VZr2CN2 [No. 156]
functional: PET-OMAD-S (machine-learned potential)
lowest optical-branch frequency at the BZ center (negative for an imaginary mode): 144.3 cm^-1

InAlPAs [No. 156], under biaxial strain of +1.2% in the (0001) plane
functional: PBEsol
lowest optical-branch frequency at the BZ center (negative for an imaginary mode): 59.34 cm^-1
mean κ_lat (T = 300 K): 29.71 W/m·K
lattice contribution to the thermal conductivity normal to the c axis at 300 K: 31.84 W/m·K
lattice thermal conductivity in the c direction at 300 K: 25.44 W/m·K
direction-averaged lattice contribution to the thermal conductivity at 300 K with every element isotopically pure: 29.79 W/m·K

hexagonal close-packed titanium, biaxially strained by -3.6% in the (0001) plane, cell otherwise fixed
functional: r2SCAN
lowest optical-branch frequency at the BZ center (negative for an imaginary mode): 137.9 cm^-1
phonon resistivity ρph perpendicular to c at T = 300 K: 41.47 uOhm cm
phonon contribution to the c-axis resistivity at 300 K: 36.46 uOhm cm
electron MFP at 300 K: 3.354 nm
observed: unstrained Ti (P63/mmc): resistivity = 48 μΩ cm (single crystal, along c, 273 K); unstrained Ti (α, hexagonal close-packed, P63/mmc): resistivity = 45.35 μΩ cm (single crystal, in the basal plane, 298 K)

L12 LaPd3 [Pm-3m], -1.2% biaxial strain in the (001) plane
functional: r2SCAN
lowest optical-branch frequency at the BZ center (negative for an imaginary mode): 91.99 cm^-1

CaCdGeSe3 [No. 174]
functional: PBE
lowest optical-branch frequency at the BZ center (negative for an imaginary mode): -165.7 cm^-1

nickel monoaluminide (NiAl) [No. 123], constrained to the TiAl lattice
functional: LDA
lowest optical-branch frequency at the BZ center (negative for an imaginary mode): 28.51 cm^-1

AgNi2Sn [No. 225]
functional: vdW-DF-cx
lowest optical-branch frequency at the BZ center (negative for an imaginary mode): 160.3 cm^-1

Mo3Ag [No. 221]
functional: PBE
lowest optical-branch frequency at the BZ center (negative for an imaginary mode): 147.4 cm^-1

GaAl2NAs2 [No. 119]
functional: PBEsol
lowest optical-branch frequency at the BZ center (negative for an imaginary mode): 71.50 cm^-1

ScAg2 [No. 139]
functional: PBE
lowest optical-branch frequency at the BZ center (negative for an imaginary mode): 119.4 cm^-1

sodium chloride (NaCl), ε_[110] = +0.8%, uniaxial
functional: PBEsol
lowest optical-branch frequency at the BZ center (negative for an imaginary mode): 166.9 cm^-1

SnSiO4 [Cmmm], +2.4% biaxial strain in the (010) plane
functional: PBEsol
lowest optical-branch frequency at the BZ center (negative for an imaginary mode): 167.7 cm^-1